Computed values

DFT (PBEsol) predicts that a (001)-oriented orthorhombic Fe<sub>5</sub>Co<sub>6</sub>Al surface (space group Immm, #71) (thickness t = 17.9 Å) has a magnetization M of 1.89 μB/atom. r2SCAN meta-GGA gives monoclinic Na<sub>2</sub>Y<sub>2</sub>O(BO<sub>3</sub>)<sub>2</sub> (space group P2<sub>1</sub>/c, #14) an energy above the convex hull of 0.0 meV atom⁻¹, a cohesive energy of the solid of 6.31 eV/atom and a crystallographic density D<sub>x</sub> of 3.99 g/cm3. HSE06 hybrid DFT gives cupric molybdate-III a calculated min. direct gap of 3.26 eV. r2SCAN meta-GGA gives orthorhombic IrCuGaAl (space group Cmme, #67) an Ir-5d N(E<sub>F</sub>) per eV per Ir atom of 0.15, a Cu-3d N(E<sub>F</sub>) per eV per Cu atom of 0.010, a Ga-4s N(E<sub>F</sub>) per eV per Ga atom of 0.006, a Ga-4p N(E<sub>F</sub>) per eV per Ga atom of 0.070 and an Al-3p N(E<sub>F</sub>) per eV per Al atom of 0.039. r2SCAN+rVV10 gives triclinic C<sub>20</sub>H<sub>13</sub>Br<sub>2</sub>P (space group P-1, #2) an average volume per atom of 11.4 Å³ per atom. When it is measured, the volume is 11.92 Å³/atom (170 K, diffraction). HSE06 hybrid DFT predicts that SrMg5Bi4 (space group P-3m1) (remark: without spin-orbit coupling) has a calculated E<sub>g</sub> of 0.59 eV. GW (G0W0 from r2SCAN) gives orthorhombic silver(I) sulfate a Z<sub>VBM</sub> of 0.79 and a renormalisation factor Z at the conduction-band minimum of 0.84. r2SCAN with HSE06 band edges gives F on O's site in Sn2O(CN2) (space group Pccn) (in equilibrium with the phases into which the crystal would decompose) a formation energy at the VBM for charge state -1 of 3.23 eV. HSE06 with spin–orbit coupling predicts that hole carriers in monoclinic Ba<sub>3</sub>Si<sub>4</sub>P<sub>6</sub> (space group P2<sub>1</sub>/m, #11) has a thermopower S with 1e+18 carriers/cm³ at 900 K of 592 μV/K, a thermopower S with 1e+19 carriers/cm³ at 900 K of 418 μV/K, a thermopower S with 1e+20 carriers/cm³ at 900 K of 235 μV/K and a thermopower S with 1e+21 carriers/cm³ at 900 K of 95 μV/K. r2SCAN meta-GGA gives trigonal BaGaTeO<sub>6</sub> (space group P-31c, #163) an average volume per atom of 15.0 Å³ per atom. r2SCAN meta-GGA predicts that orthorhombic La<sub>2</sub>In<sub>2</sub>Sn (space group Cmcm, #63) has a plasma frequency ω<sub>p</sub> of 2.49 eV, a Fermi-surface rms average of v<sub>F</sub> of 3.87 ×10⁵ m/s, a ρ<sub>0</sub> × λ of 32.7 ×10⁻¹⁶ Ω m², a lowest Drude plasma frequency of 1.49 eV, an ω<sub>p</sub>,max of 3.26 eV and a resistivity–mean free path product along the best axis of 19.0 ×10⁻¹⁶ Ω m². r2SCAN meta-GGA predicts that the dilute limit of Pd doping in tetragonal NbP (niobium monophosphide) (space group I4<sub>1</sub>md, #109) (remark: it replaces Nb) has an enthalpy of dissolution per solute atom at saturation of 1.87 eV and a misfit volume ΔV of 0.3 Å³ per solute atom. r2SCAN meta-GGA predicts that tetragonal TlNdMo<sub>2</sub>O<sub>8</sub> (space group P4/nnc, #126) has a Mo 4d orbital occupancy per atom of 3.4, a normalized first moment of the occupied Mo 4d projected density of states about the VBM of -3.82 eV, an O 2p orbital occupancy per atom of 4.7 and a normalized first moment of the occupied O 2p projected density of states about the VBM of -2.11 eV. r2SCAN meta-GGA predicts that Bi2MgSnO6 (space group R3) has an elastic constant C<sub>11</sub> of 195 GPa, an elastic constant C<sub>12</sub> of 101 GPa, an elastic constant C<sub>13</sub> of 34.4 GPa, an elastic constant C<sub>33</sub> of 140 GPa, an elastic constant C<sub>44</sub> of 41.2 GPa and an elastic constant C<sub>14</sub> of 20.9 GPa. r2SCAN with spin–orbit coupling predicts that electrons in Sb2TeSe2 (space group R-3m) (remark: The undoped crystal's own electrons and holes change the coefficient by 10 μV/K or more up to 10¹⁸ per cm³ at 600 K and up to 10¹⁹ at 900 K, and the second set's often at heavier doping and lower temperature too. Those values hang on the gap, and on giving electrons and holes the same relaxation time. r2SCAN usually makes a gap too narrow. HSE06 gives these bands a gap of 0.50 eV) has a thermopower S with 1e+18 carriers/cm³ at room temperature of -345 μV/K, a thermopower S with 1e+19 carriers/cm³ at room temperature of -191 μV/K and a thermopower S with 1e+21 carriers/cm³ at room temperature of -60 μV/K. r2SCAN meta-GGA gives hexagonal Cu<sub>10</sub>Si<sub>3</sub> (space group P6<sub>3</sub>/m, #176) a Cu-3d N(E<sub>F</sub>) per eV per Cu atom of 0.074 and a Si-3p N(E<sub>F</sub>) per eV per Si atom of 0.33. r2SCAN with spin–orbit coupling predicts that n-type carriers in monoclinic Cu<sub>2</sub>In<sub>2</sub>Te<sub>3</sub>S (space group C2, #5) (remark: The undoped crystal's own electrons and holes change the coefficient by 10 μV/K or more up to 10¹⁸ per cm³ at 600 K and up to 10¹⁹ at 900 K, and the second set's often at heavier doping and lower temperature too. Those values hang on the gap, and on giving electrons and holes the same relaxation time. r2SCAN usually makes a gap too narrow. HSE06 gives these bands a gap of 0.85 eV) has a peak τ-scaled power factor σS²/τ at room temperature of 3.8 ×10¹⁰ W/(m K² s), a peak τ-scaled power factor σS²/τ at 600 K of 13 ×10¹⁰ W/(m K² s) and a peak τ-scaled power factor σS²/τ at 900 K of 26 ×10¹⁰ W/(m K² s). r2SCAN meta-GGA predicts that cubic Rh<sub>2</sub>AuSn (space group Fm-3m, #225) has a density of electronic states at ε<sub>F</sub> of 0.31 per eV per atom. r2SCAN meta-GGA gives Ba1 O6 Pd1 Sb1 (space group P312) an average volume per atom of 15.5 Å³ per atom. r2SCAN+U+rVV10 gives trigonal TlCoSbCl<sub>6</sub> (space group P312, #149) a V<sub>zz</sub> at the Sb nucleus of 1.48 ×10²¹ V/m², an asymmetry parameter of the electric field gradient at Sb of 0.00, a Sb quadrupolar coupling constant C<sub>Q</sub> (absolute value) of 19.4 MHz, a highest ν<sub>NQR</sub>(Sb) of 5.81 MHz, a V<sub>zz</sub> at the Cl nucleus of -9.68 ×10²¹ V/m² and an asymmetry parameter of the electric field gradient at Cl of 0.59. HSE06 hybrid DFT predicts that a vacant O site (VO) in orthorhombic PbUO<sub>2</sub>(SeO<sub>3</sub>)<sub>2</sub> (space group Pmc2<sub>1</sub>, #26) (4c position, (x, y, z) = (0.35, 0.35, 0.61)) (remark: further charges may be stable) has a (2+/0) charge transition level above the VBM of 2.01 eV and a (2+/0) charge transition level below the CBM of 1.54 eV. r2SCAN+rVV10 predicts that orthorhombic WMoS<sub>4</sub> (space group Cmm2, #35) (remark: has imaginary modes) has a wavenumber of the most imaginary phonon mode of -19 cm⁻¹ and a highest phonon frequency ω<sub>max</sub> of 463 cm⁻¹. r2SCAN meta-GGA predicts that Pd2HfGa (space group Fm-3m) has an elastic constant C<sub>11</sub> of 178 GPa, an elastic constant C<sub>12</sub> of 165 GPa and an elastic constant C<sub>44</sub> of 23.4 GPa. r2SCAN+rVV10 predicts that Fm-3m Pt(110) on Fm-3m Co2MnSi(110) has a work of separation of 4.70 J/m², a minimum distance across the interface d<sub>min</sub> of 2.45 Å and a ΔΦ (Pt relative to Co<sub>2</sub>MnSi) of 0.64 eV. PBEsol+D3(BJ) gives cubic Na<sub>6</sub>OSI<sub>2</sub> (space group Fm-3m, #225) a formation enthalpy of -1.56 eV/atom. r2SCAN+rVV10 predicts that Ag2IF·H2O (space group P21) has an Ag 4d orbital occupancy per atom of 9.9, a normalized first moment of the occupied Ag 4d projected density of states about the VBM of -2.65 eV, an O 2p orbital occupancy per atom of 5.1, a normalized first moment of the occupied O 2p projected density of states about the VBM of -4.98 eV, a H 1s orbital occupancy per atom of 0.3 and a normalized first moment of the occupied H 1s projected density of states about the VBM of -7.97 eV. HSE06 hybrid DFT predicts that orthorhombic Co<sub>2</sub>PdSiO<sub>4</sub> (space group Fmm2, #42) has a calculated E<sub>g</sub> of 1.12 eV. r2SCAN with the gap of HSE06, with independent particles gives cubic NiPt(CN)<sub>6</sub> (nickel(II) hexacyanoplatinate(IV)) (space group Fm-3m, #225) a k (film, λ = 193 nm) of 0.07 and an optical constant n of the film at a wavelength of 193 nm of 1.84. r2SCAN meta-GGA gives the (010) surface of Y5ZrN6 (space group C2/m) (ending in Y2N2 over YZrN2) a work function of 2.80 eV. r2SCAN meta-GGA predicts that winstanleyite (titanium tellurite) has a highest LO frequency of the IR-active modes of 804 cm⁻¹. r2SCAN+rVV10 gives P6/mmm YSi2(10-10) on C2/m Lu2Si2O7(110) a minimum distance across the interface d<sub>min</sub> of 2.28 Å and a dipole-induced potential shift at the interface of 0.53 eV. r2SCAN meta-GGA predicts that NaCo12Ni8InGaB6 (space group F-43m) has a modulus of rigidity of 94 GPa and a Young's modulus of 245 GPa.